Simulation summary

| Formula | Symmetry | System | Functional | Volume [Å³/atom] | lab value |
|---|---|---|---|---|---|
| Ni3In2S2 shandite | - | - | DFT-LDA | 15.2 | - |
| tetragonal NaSn | P4/mmm, No. 123 | - | PET-OMAD-S (machine-learned potential) | 25.2 | NaSn (I41/acd): volume = 29.73 Å³/atom (diffraction) |
| cubic MnThN3 | Pm-3m, No. 221 | - | r²SCAN | 11.1 | - |
| cubic BaPtAl | P213, No. 198 | - | r²SCAN | 27.3 | - |
| tetragonal CsCuCdS2 | I-4m2, No. 119 | - | r²SCAN | 24.9 | - |
| rhombohedral GeP3 | R-3m, No. 166 | - | PBE+rVV10L | 17.9 | volume = 17.81 Å³/atom (diffraction) |
| Zr3Bi | Pm-3m | - | GGA-PBE | 23.1 | - |
| alpha-Ta | - | - | GGA-PBEsol | 17.7 | volume = 18.01 Å³/atom (diffraction) |
| B2 W0.5Mo0.5 | - | - | GGA-PBEsol | 15.5 | - |
| tetragonal Tl3Cu8S8 | I4/mmm, No. 139 | - | r2SCAN+rVV10 | 18.4 | - |
| tetragonal HgZn2S3 | I-4m2, No. 119 | - | Stillinger-Weber (force field) | 21.5 | - |
| LiTcSn4 | I4/mcm | - | r2SCAN+rVV10 | 20.9 | - |
| cubic Zn2AuGe | F-43m, No. 216 | - | PET-OMat-S (machine-learned potential) | 17.3 | - |
| tetragonal SrHfO3 | P4/mbm, No. 127 | - | r²SCAN | 13.7 | - |
| trigonal PaOsP | P-3m1, No. 164 | - | r²SCAN | 18.4 | - |
| β-PdCu | - | at 20 gigapascals | CHGNet 0.3.0 (machine-learned potential) | 12.4 | PdCu (Pm-3m) at ambient pressure: volume = 13.34 Å³/atom (diffraction) |
| orthorhombic Ti3O | Immm, No. 71 | - | GGA-PBEsol | 13.2 | Ti3O (P-31c): volume = 13.72 Å³/atom (diffraction) |
| rhombohedral KCrF6 | R-3, No. 148 | - | r2SCAN+U | 13.8 | - |
| orthorhombic Ca3Rh8B6 | Fmmm, No. 69 | - | GGA-PBE | 13.6 | volume = 13.37 Å³/atom (diffraction) |
| tetragonal AgInTe2 | I-42d, No. 122 | - | DFT-LDA | 32.0 | volume = 33.02 Å³/atom (diffraction) |
| K2MgCdBr6 | P21/m | - | r²SCAN | 29.5 | - |
| tetragonal Al3NSb2 | I-4m2, No. 119 | - | PET-OMat-S (machine-learned potential) | 21.5 | - |
| graphite (C) | P63/mmc, No. 194 | - | GFN1-xTB (tight binding) | 8.5 | volume = 8.82 Å³/atom (diffraction) |
| NaTcO4 | I-42m | - | r²SCAN | 14.8 | - |
| tetragonal SmPdGa3 | I4mm, No. 107 | - | GGA-PBE | 19.6 | - |
| Ga2PAs | Pmn21 | - | GFN1-xTB (tight binding) | 23.2 | - |
| tetragonal LaRhP | I41md, No. 109 | - | r²SCAN | 20.6 | - |
| triclinic NaMnO2 | P-1, No. 2 | - | PET-OMat-S (machine-learned potential) | 11.3 | NaMnO2 (C2/m): volume = 10.70 Å³/atom (diffraction) |
| tetragonal Sr3Rh2Ge2 | I4/mmm, No. 139 | - | r²SCAN | 29.7 | - |
| rhombohedral (PBr3)(P4O9) | R3m, No. 160 | - | r2SCAN+D3 | 19.7 | - |
| orthorhombic NaMnAs | Pnma, No. 62 | - | r2SCAN+rVV10 | 19.4 | NaMnAs (P4/nmm): volume = 20.87 Å³/atom (diffraction) |
| tetragonal Ru2GeTa | P4/mmm, No. 123 | - | GGA-PBEsol | 14.5 | - |